Computed values

With r²SCAN+rVV10 shifted to the HSE06 gap, we obtain for C₁₀H₈Cl₂O₄ [No. 2] a refractive index at 589 nm (at 18° from a) of 1.57, a refractive index at 589 nm (at 29° from b) of 1.85 and a refractive index at 589 nm (at 18° from c) of 1.95.
Calculations on Ruddlesden-Popper NaYTiO₄ [No. 57] with r²SCAN shifted to the HSE06 gap yield a refractive index at 589 nm (along a) of 2.05, a refractive index at 589 nm (along b) of 2.00 and a refractive index at 589 nm (along c) of 1.97.
With r²SCAN shifted to the HSE06 gap with spin–orbit coupling, we obtain for AcTeF [No. 194] a refractive index at 589 nm (across c) of 2.59 and a refractive index at 589 nm (along c) of 2.80.
With r²SCAN shifted to the HSE06 gap, we obtain for Rb3IO4 [Imm2] a refractive index at 589 nm (along a) of 1.76, a refractive index at 589 nm (along b) of 1.85 and a refractive index at 589 nm (along c) of 1.69.
Calculations on C₂H₅CuINS [No. 159] with r²SCAN+rVV10 shifted to the HSE06 gap yield a refractive index at 589 nm (across c) of 2.09 and a refractive index at 589 nm (along c) of 1.93.
With r²SCAN+U shifted to the HSE06 gap, we obtain for Tutton's salt Rb₂Cr(SO₄)₂·6H₂O a refractive index at 589 nm (at 28° from a) of 1.50, a refractive index at 589 nm (along b) of 1.50 and a refractive index at 589 nm (at 13° from c) of 1.51.
With r²SCAN+rVV10 shifted to the HSE06 gap, we obtain for KCdPuCl₆ [No. 163] a refractive index at 589 nm (across c) of 1.67 and a refractive index at 589 nm (along c) of 1.64.
With r²SCAN shifted to the HSE06 gap, we obtain for Hg-1223 (Ba₂Ca₂Cu₃HgO₈) a refractive index at 589 nm (across c) of 3.37 and a refractive index at 589 nm (along c) of 2.24.
With r²SCAN+U shifted to the HSE06 gap, we obtain for Sr3V5O12 [I41/acd] a refractive index at 589 nm (across c) of 4.41 and a refractive index at 589 nm (along c) of 2.53.
With r²SCAN+rVV10 shifted to the HSE06 gap, we obtain for Rb2PuS3 [C2/m] a refractive index at 589 nm (along b) of 2.22, a refractive index at 589 nm (nearly perpendicular to the ab plane) of 2.22 and a refractive index at 589 nm (at 6° from a) of 2.67.
With r²SCAN+rVV10 shifted to the HSE06 gap, we obtain for C7H11ClCuN2O [P-1] a refractive index at 589 nm (at 14° from a) of 1.60, a refractive index at 589 nm (at 48° from b) of 1.78 and a refractive index at 589 nm (at 35° from c) of 1.83.
With r²SCAN shifted to the HSE06 gap, we obtain for BaPdF₆ [No. 166] a refractive index at 589 nm (across c) of 1.72 and a refractive index at 589 nm (along c) of 1.78.
Calculations on CsNaAg₂Po₂ [No. 164] with r²SCAN+rVV10 shifted to the HSE06 gap yield a refractive index at 589 nm (across c) of 2.93 and a refractive index at 589 nm (along c) of 2.89.
Measurements on Ga2Se3 (F-43m) find a refractive index of 2.7 (Wemple-DiDomenico fit to the index from reflectance below the gap). With r²SCAN+rVV10 shifted to the HSE06 gap, we obtain for orthorhombic Ga₂Se₃ [No. 44] a refractive index at 589 nm (along a) of 2.82, a refractive index at 589 nm (along b) of 2.86 and a refractive index at 589 nm (along c) of 2.90.
With r²SCAN+U shifted to the HSE06 gap, we obtain for MgFeGe₂O₆ [No. 14] a refractive index at 589 nm (nearly perpendicular to the ab plane) of 1.85, a refractive index at 589 nm (along b) of 1.86 and a refractive index at 589 nm (at 6° from a) of 1.88.
With r²SCAN+rVV10 shifted to the HSE06 gap, we obtain for BaLu₂Se₄ [No. 62] a refractive index at 589 nm (along a) of 2.62, a refractive index at 589 nm (along b) of 2.70 and a refractive index at 589 nm (along c) of 2.67.
With r²SCAN shifted to the HSE06 gap, we obtain for SrNpIrO6 [P-31c] a refractive index at 589 nm (across c) of 2.93 and a refractive index at 589 nm (along c) of 2.10.
Calculations on stannite Cu₂CdSnS₄ with r²SCAN shifted to the HSE06 gap yield a refractive index at 589 nm (across c) of 2.99 and a refractive index at 589 nm (along c) of 3.11.
With r²SCAN+U shifted to the HSE06 gap, we obtain for BaCuNiF₇ [No. 5] a refractive index at 589 nm (along b) of 1.80, a refractive index at 589 nm (perpendicular to the bc plane) of 1.95 and a refractive index at 589 nm (along c) of 2.29.
With r²SCAN shifted to the HSE06 gap, we obtain for Nd₂MgTiO₆ [No. 14] a refractive index at 589 nm (at 22° from c) of 2.11, a refractive index at 589 nm (along b) of 2.14 and a refractive index at 589 nm (at 13° from a) of 2.15.
With r²SCAN shifted to the HSE06 gap with spin–orbit coupling, we obtain for Ba₂Bi₂Si₄O₁₃ [No. 15] a refractive index at 589 nm (nearly perpendicular to the bc plane) of 1.87, a refractive index at 589 nm (at 6° from c) of 1.92 and a refractive index at 589 nm (along b) of 1.92.
With r²SCAN+rVV10 shifted to the HSE06 gap, we obtain for C₄H₆AuClN₂ [No. 2] a refractive index at 589 nm (at 55° from c) of 1.79, a refractive index at 589 nm (at 32° from b) of 1.91 and a refractive index at 589 nm (at 18° from a) of 1.92.
With r²SCAN shifted to the HSE06 gap, we obtain for PbTe5O11 [C2/c] a refractive index at 589 nm (along b) of 2.15, a refractive index at 589 nm (at 21° from a) of 2.18 and a refractive index at 589 nm (at 13° from c) of 2.27.
With r²SCAN shifted to the HSE06 gap, we obtain for Ga₅P₃Se₂S [No. 25] a refractive index at 589 nm (along a) of 2.95, a refractive index at 589 nm (along b) of 2.95 and a refractive index at 589 nm (along c) of 2.96.
Calculations on CaSn₂F₆ [No. 2] with r²SCAN+rVV10 shifted to the HSE06 gap yield a refractive index at 589 nm (at 15° from c) of 1.78, a refractive index at 589 nm (at 45° from b) of 1.82 and a refractive index at 589 nm (at 41° from a) of 1.86.
Measurements on V2O5 (Pmmn) find a refractive index of 2.42. With r²SCAN+rVV10 shifted to the HSE06 gap, we obtain for beta-V₂O₅ a refractive index at 589 nm (at 25° from c) of 2.42, a refractive index at 589 nm (along b) of 2.69 and a refractive index at 589 nm (at 25° from a) of 2.73.
With r²SCAN shifted to the HSE06 gap, we obtain for RaIn2O4 [P21/m] a refractive index at 589 nm (along b) of 1.98, a refractive index at 589 nm (perpendicular to the ab plane) of 1.99 and a refractive index at 589 nm (along a) of 2.00.
Calculations on TaO₂ [No. 14] with r²SCAN shifted to the HSE06 gap yield a refractive index at 589 nm (along b) of 2.87, a refractive index at 589 nm (at 9° from c) of 3.09 and a refractive index at 589 nm (nearly perpendicular to the bc plane) of 3.45.
Calculations on Cu₄OF₆ [No. 1] with r²SCAN shifted to the HSE06 gap yield a refractive index at 589 nm (at 15° from a) of 1.67, a refractive index at 589 nm (at 36° from b) of 1.80 and a refractive index at 589 nm (at 40° from c) of 1.81.
Calculations on Ba₃Sn₂P₄ [No. 14] with r²SCAN+rVV10 shifted to the HSE06 gap yield a refractive index at 589 nm (at 10° from a) of 3.75, a refractive index at 589 nm (along b) of 3.88 and a refractive index at 589 nm (nearly perpendicular to the ab plane) of 3.94.
With r²SCAN+rVV10 shifted to the HSE06 gap, we obtain for C22H16N2O8 [P-1] a refractive index at 589 nm (at 30° from a) of 1.52, a refractive index at 589 nm (at 49° from b) of 1.99 and a refractive index at 589 nm (at 18° from c) of 2.33.
With r²SCAN+rVV10 shifted to the HSE06 gap, we obtain for Li₂NpSnBr₈ [No. 2] a refractive index at 589 nm (at 27° from b) of 2.01, a refractive index at 589 nm (at 29° from a) of 2.16 and a refractive index at 589 nm (at 5° from c) of 2.24.